First-principles data

Within HSE06, VAu2Cs2Te4 [No. 21] is found to have a theoretical Eg of 0.79 eV.
RhFe2Cr [No. 139] was studied in BLYP+SOC, where its theoretical Eg equals 0.00 eV.
Pt2Mo [No. 71] (-3% strain along [010], no Poisson relaxation) was studied in r2SCAN, where its theoretical Eg equals 0.00 eV.
Zn2Mg2S2TeSe [No. 6] was studied in PBEsol, where its theoretical Eg equals 0.98 eV.
As measured, TaLiO3 (R3c) has an optical gap of 4.64 eV (single crystal, optical absorption). TaLiO3 [No. 62] was studied in GW (G0W0 from r²SCAN), where its theoretical Eg equals 4.65 eV.
ZrTi4C2Se [No. 187] was studied in r2SCAN, where its theoretical Eg equals 0.00 eV.
Sc3As2S [No. 71] was studied in r2SCAN, where its theoretical Eg equals 0.00 eV.
Within PBEsol, AlGaMgSeSTe2 [No. 1] is found to have a theoretical Eg of 1.76 eV.
Within r2SCAN, AlZnPt2Ba [No. 119] is found to have a theoretical Eg of 0.00 eV.
Within HSE06, CrLa4OSe6 [No. 31] is found to have a theoretical Eg of 1.68 eV.
Within HLE17, ZrBa2GeO6 [No. 225] is found to have a theoretical Eg of 3.92 eV.
Gd2CN2O2 [No. 164] ((0001) biaxial strain, ε = +1.6%) was studied in HSE06, where its theoretical Eg equals 4.88 eV.
Within HSE06, ZnSiN2 [No. 166] (uniaxial strain ε = -0.5% along [11-20]) is found to have a theoretical Eg of 3.72 eV.
Within r²SCAN+SOC, Zr2Hf2S3Se5 [No. 156] ((0001) in-plane biaxial strain of +3%, no out-of-plane cell relaxation) is found to have a theoretical Eg of 0.84 eV.
NbMnS5 [No. 11] was studied in HSE06, where its theoretical Eg equals 0.00 eV.
In the lab, unstrained SnO2 (P42/mnm) shows a band gap of 3.6 eV (300 K, optical). SnO2 [No. 136] (at the lattice parameters of TiO2) was studied in GW (G0W0 from PBEsol), where its theoretical Eg equals 5.03 eV.
Within HSE06, ZnSeO3 [No. 62] is found to have a theoretical Eg of 5.18 eV.
Within r2SCAN, SrScAlTiO6 [R3] is found to have a theoretical Eg of 3.83 eV.
AlAgCu4 [No. 12] was studied in HSE06, where its theoretical Eg equals 0.00 eV.
Within HSE06, Y2Si9B36C [No. 8] is found to have a theoretical Eg of 1.86 eV.
Experiment gives V2CuS4 (spinel, Fd-3m) at ambient pressure a band gap of 0 eV (a metal, no gap). Within r2SCAN, V2CuS4 [Imm2] (at 5 GPa) is found to have a theoretical Eg of 0.00 eV.
As measured, AgGaTe2 (I-42d) has a band gap of 1.36 eV. Within HSE06, AgGaTe2 [I-42d] is found to have a theoretical Eg of 1.25 eV.
Cu2AgRbI4 [No. 23] was studied in r²SCAN+rVV10, where its theoretical Eg equals 2.47 eV.
wolframite-type TaScO4 (uniaxial strain ε = -3% along [010]) was studied in HSE12s+SOC, where its theoretical Eg equals 6.17 eV.